Simulation summary

compound & space group & case & functional & remark & result & experiment \\
\hline
Sc3NbRh4 & P4/mmm & - & r2SCAN meta-GGA & - & ρλ along the worst axis 14.8 ×10⁻¹⁶ Ω m² & - \\
BaZn₂Ti₂O₇ & Imm2, orthorhombic & - & r2SCAN meta-GGA & - & elastic stiffness C11 207 GPa; elastic stiffness C12 161 GPa; elastic stiffness C13 80.0 GPa; elastic stiffness C22 177 GPa; elastic stiffness C23 97.7 GPa; elastic stiffness C33 91.2 GPa & - \\
potassium hexafluorotantalate (KTaF₆) & Fm3̄m, cubic & on the lattice of RbTaF6 & HSE06 hybrid DFT & - & calculated lowest direct band-gap energy E_dir 8.658 eV & - \\
Ag₂SnTeSe₂ (110) & Cmc2₁, orthorhombic & - & r2SCAN+rVV10 & - & surface energy σ 0.38 J/m² & - \\
Y₂RhIr₃Si₄ & P4̄m2, tetragonal & - & r2SCAN meta-GGA & - & Drude plasma frequency 3.97 eV; rms band velocity at the Fermi level 4.64 ×10⁵ m/s; product of electrical resistivity ρ and carrier mean free path λ 15.8 ×10⁻¹⁶ Ω m²; smallest intraband plasma frequency 2.15 eV; max. plasma freq. 4.62 eV; figure of merit ρλ along the optimal transport axis 12.0 ×10⁻¹⁶ Ω m² & - \\
YAlGeO₅ & Pbam, orthorhombic & +3.38% shear strain between [100] and [001] & r2SCAN meta-GGA & - & electron effective mass 0.49 m₀ & - \\
Hf3PtCu2Zn3 & P-62m & - & r2SCAN meta-GGA & - & nearest-neighbour bond length d(Cu–Zn) 2.52 Å; nearest-neighbour bond length d(Pt–Zn) 2.58 Å; nearest-neighbour bond length d(Hf–Cu) 2.75 Å & - \\
CaPd₂Ga₂ & P4/nmm, tetragonal & - & r2SCAN meta-GGA & - & mean net atomic charge of Ca from Bader analysis 1.44 e; mean net atomic charge of Pd from Bader analysis -0.91 e; mean net atomic charge of Ga from Bader analysis 0.20 e & - \\
LaAu₂GaAl₄ & P4/nmm, tetragonal & - & r2SCAN meta-GGA & - & average interband contribution to Im(ε) in the 800–2500 nm range 30 & - \\
Sc₂TaMn₅B₂ & P4/mbm, tetragonal & - & r2SCAN meta-GGA & - & modulus of the Sc atomic spin moment with SO coupling 0.31 μB; modulus of the Ta atomic spin moment with SO coupling 0.70 μB; modulus of the B atomic spin moment with SO coupling 0.23 μB; net spin moment μS from a spin-orbit calculation 9.62 μB per formula unit & - \\
SRO (SrRuO₃) & I4/mcm, tetragonal & (101)-oriented surface, outermost layer a half layer of SrO, subsurface O & r2SCAN meta-GGA & - & vacuum work function 3.91 eV & SrRuO3 (Pnma): work function = 5.3 eV \\
InAlTe2 & I4/mcm & electrons & r2SCAN with spin–orbit coupling & The undoped crystal's own electrons and holes change the coefficient by 10 μV/K or more up to 10¹⁹ per cm³ at 300 K, up to 10¹⁹ at 600 K and up to 10²⁰ at 900 K, and the second set's often at heavier doping and lower temperature too. Those values, of which some even have their sign reversed, hang on the gap, and on giving electrons and holes the same relaxation time. r2SCAN usually makes a gap too narrow. HSE06 gives these bands a gap of 0.18 eV & thermopower at 900 K for a doping level of 1e+18 cm⁻³ 11 uV/K; thermopower at 900 K for a doping level of 1e+19 cm⁻³ -14 uV/K; thermopower at 900 K for a doping level of 1e+20 cm⁻³ -136 uV/K & - \\
ordered In₀.₅Al₀.₅P & I4̄2d, tetragonal & on the r2SCAN structure & CAM-B3LYP & - & calculated minimum direct band gap 5.03 eV & In0.5Al0.5P (zincblende random alloy, F-43m): smallest direct gap = 2.6 eV (film, low-temperature optical absorption) \\
zircon-type calcium chromate & - & chlorine on the oxygen site (Cl_O) & r2SCAN with HSE06 band edges & - & photoluminescence linewidth at 300 K for recombination of a valence-band hole with the defect in charge state 0 0.61 eV & - \\
Y₂SiTe & P4/mmm, tetragonal & - & DFT-LDA & without LO-TO splitting & highest phonon wavenumber at q = 0 (without LO–TO splitting) 245 1/cm & - \\
Li3Lu2ScPt3Sn3 & Imm2 & on the lattice of Li3Lu2ScPt3Ge3 & r2SCAN meta-GGA & - & frequency of the lowest Γ-point optical mode (negative values denote imaginary frequencies) 76.35 1/cm & - \\
α-Ga4GeO8 & C2/m & - & r2SCAN meta-GGA & - & phonon cut-off frequency ν_max 823 1/cm; phonon band center 405 1/cm; Debye temp. (from avg. phonon frequency) 777 K; maximum phonon gap width Δω_max 19 1/cm; zero-point energy (ZPE) 75.4 meV per atom; specific heat capacity at constant volume cV (T = 298 K) 0.487 kJ/(kg K) & - \\
arsenic triselenide (As₂Se₃) & P3̄m1, trigonal & (101̄1)-oriented surface, outermost layer As, subsurface 3 Se, from the bulk band edges & r2SCAN+rVV10 & - & valence band maximum below the vacuum level 5.05 eV & - \\
GaAlNBi & Pmn2₁, orthorhombic & +1.2% biaxial strain in the (010) plane & r2SCAN+D3(BJ) & - & maximum distance from N to its first-shell neighbors 1.998 Å; strain perpendicular to the (010) plane -0.724 % & - \\
lanthanum silver oxysulfide (LaAgOS) & Pcca, orthorhombic & - & HSE06 hybrid DFT & - & calculated band gap 3.38 eV & - \\
RbVF₃ & Pm3̄m, cubic & at 300 K & r2SCAN+U & - & phonon thermal conductivity 4.1 W m-1 K-1; lattice thermal conductivity κl in the absence of isotopic disorder 4.1 W m-1 K-1; lattice thermal conductivity κL for 100 nm grains 3.5 W m-1 K-1; lattice heat diffusivity 1.6 mm²/s; constant-volume heat capacity 2.50 MJ/(m³ K); heat-capacity-weighted anharmonic linewidth (% of frequency) 3.3 & - \\
CsNaPdSi₂ & P6̄m2, hexagonal & - & SevenNet-0 (machine-learned potential) & without LO-TO splitting & highest phonon wavenumber at q = 0 (without LO–TO splitting) 637 1/cm & - \\
RbHgInBr6 & P312 & - & DFT (PBEsol) & - & formation energy per atom -1.06 eV atom⁻¹ & - \\
lithium antimonate (LiSbO₃) & R3̄, rhombohedral & (0001)-oriented surface, against: InP & r2SCAN+rVV10 & - & depth of the valence band maximum below the vacuum level in semilocal DFT 7.26 eV; surface electron affinity Eea calculated with a semilocal XC functional 3.50 eV & - \\
Sc3MgN & C2/m & - & r2SCAN meta-GGA & - & net magnetization 0.18 Bohr magnetons per atom & - \\
Sr4SBr6 & P42/nmc & - & r2SCAN+rVV10 & - & electron effective mass 0.37 m₀ & - \\
ScAu & Pm3̄m, cubic & - & r2SCAN meta-GGA & - & density of states N(E) averaged over approximately EF ± 0.2 eV 0.623 states/eV per atom; average band velocity magnitude at EF 6.038 10⁵ m/s & - \\
RuAl (110)/AlF₃ (112̄0) & - & - & r2SCAN+rVV10 & this method failed a lab check: a work of adhesion's change between two substrates & ideal work of separation 0.36 J/m²; work of adhesion (lesser of the work of separation and twice the metal surface energy) 0.36 J/m²; contact angle 150 degrees & - \\
RbGdS₂ & R3̄m, rhombohedral & - & r2SCAN+rVV10 & - & average phonon frequency of the Rb atoms 85 1/cm; average phonon frequency of the Gd atoms 108 1/cm; average phonon frequency of the S atoms 215 1/cm & - \\
defect chalcopyrite cadmium gallium selenide & - & - & full matrix elements in PBEsol, on HSE06's bands & - & mobility of holes computed using the full matrix elements 47 cm2/V·s & - \\
Al₂SiS & I4̄2d, tetragonal & - & HSE06 hybrid DFT & - & calculated minimum direct band gap 2.15 eV & - \\
Cr₄SiSe₈ & F4̄3m, cubic & - & r2SCAN meta-GGA & - & ρ 5.10 g/cm³; cohesive energy 3.71 eV atom⁻¹ & - \\